formula; symmetry; system; functional; result; observed
tetragonal Cu2ZnTiS4; No. 111; -; r2SCAN+rVV10; V/N 18.7 Å3/atom; -
tetragonal BaMgCl4; No. 88; -; r2SCAN+rVV10; "theoretical density 2.97 g cm⁻³; ΔE vs. competing phases 41 meV/atom; cohesive energy (E_coh) 4.14 eV atom⁻¹"; -
monoclinic LiYO2; No. 14; -; DFT (PBEsol); theoretical density 4.92 g cm⁻³; LiYO2 (phase not stated): density = 4.12 g/cm³
tetragonal K3PdH3; No. 127; -; r2SCAN+rVV10; V/N 20.2 Å3/atom; K3PdH3 (P42/mnm): volume = 21.54 Å³/atom (diffraction)
monoclinic Sb4SSe2Te3; No. 8; nanosheet, number of layers: 1; r2SCAN+D3(BJ); cleavage energy 0.31 J m⁻²; -
cadmium telluride; -; -; HSE06@PBE; calculated bandgap 1.45 eV; band gap = 1.45 eV (bulk)
trigonal Ca2Mg3CdN4; No. 156; -; a fit to the RPA's screening (on r2SCAN's bands); inverse range of the dielectric screening 1.33 Å⁻¹; -
monoclinic Cu5Al; No. 10; -; r2SCAN meta-GGA; calculated bandgap 0.00 eV; -
MgTeO3·6H2O; R3; -; r2SCAN+D3; calculated bandgap 4.84 eV; -
CsCl-type ZrRu; -; P = 6 GPa; DFT (PBEsol); "total EPC strength λ 0.171; electron mean free path (EMFP) at room temperature 31.99 nm"; -
V2B4O11; P1; -; r2SCAN+U; calculated bandgap 3.93 eV; -
cubic antiperovskite potassium auride oxide; -; P = 1.5 GPa; DFT (PBEsol); minimum optical phonon frequency ω_min at the Γ point (imaginary modes negative) 54.22 cm-1; -
hexagonal V3Cr3BP2; No. 189; -; r2SCAN meta-GGA; "theoretical density 6.35 g cm⁻³; ΔE vs. competing phases 38 meV/atom; cohesive energy (E_coh) 4.78 eV atom⁻¹; density of states at the Fermi level 0.33 per eV per atom"; -
NiHf2O5; I4/m; -; DFT (PBE); V/N 10.8 Å3/atom; -
Pt/Pd(111) (ε = −1.5%); -; -; VASP (RPBE); "d-band center -1.97 eV; energy change of the most favourable swap with the second atomic layer 0.04 eV; ORR overpotential η_ORR 0.526 V"; -
rhombohedral Al2NP; No. 160; -2.4% biaxial strain parallel to (0001); r2SCAN+rVV10; V/N 14.4 Å3/atom; -